When NaCrSi2O6 (C2/c) is measured, the volume is 10.50 Å³/atom (297 K, diffraction). According to MS2, kosmochlor (NaCrSi2O6) has a V/N of 10.5 Å3/atom.
At the DFT-r2SCAN level, the Ca-Zn-Ga compound Ca5Zn4Ga in P4/mmm shows an unscreened Drude ħω_p of 5.76 eV, an unscreened plasma energy (minimum over polarisation directions) of 5.35 eV, a lowest plasmon energy ħω_pl of 11.43 eV, a quasi-static Q_LSPR (−ε_1/ε_2) at 633 nm of 0.35, a fraction of incident sunlight absorbed by an opaque specimen of 30 % and a VLT (10 nm film) of 37 %.
According to DFT-r2SCAN, the Zr-Au-Zn compound Zr6AuZn5 in Immm has an ε_2^inter(0.5 eV) of 55, an ε_2^inter(0.75 eV) of 46, an ε_2^inter(1 eV) of 35, an ε_2^inter(1.25 eV) of 26, an ε_2^inter(1.5 eV) of 21 and an ε_2^inter(2 eV) of 23.
At the r²SCAN+rVV10 level, CuRhCl4 in P-1 shows a heat of formation of -0.83 eV atom⁻¹.